Calculated properties

Within hybrid DFT (HSE06), Sr2ScFe3O9 (P-3m1) is found to have a magnetic moment of 0.87 μ_B/atom.

Within r2SCAN+rVV10, La5Ga2Bi2 (Cmce) is found to have a magnetic moment of 0.12 μ_B/atom.

SnNi4Hf (#216) was studied in DFT (r2SCAN), where its magnetic moment equals 0.07 μ_B/atom.

Within DFT (r2SCAN), Rb2KPbF8 (P2/m) is found to have a magnetic moment of 0.08 μ_B/atom.

ytterbium tantalate (#13) was studied in DFT (r2SCAN), where its magnetic moment equals 0.17 μ_B/atom. Experiment gives it a saturation moment per atom of 0.249 μB (M' monoclinic, powder, isothermal magnetization up to 14 T).

GaZnAgS3 (#9) was studied in DFT (r2SCAN), where its magnetic moment equals 0.00 μ_B/atom.

Al3Cu8Ni12B6 (#225) was studied in DFT (r2SCAN), where its magnetic moment equals 0.00 μ_B/atom.

Within DFT (r2SCAN), Nb2SnF11 (#72) is found to have a magnetic moment of 0.07 μ_B/atom.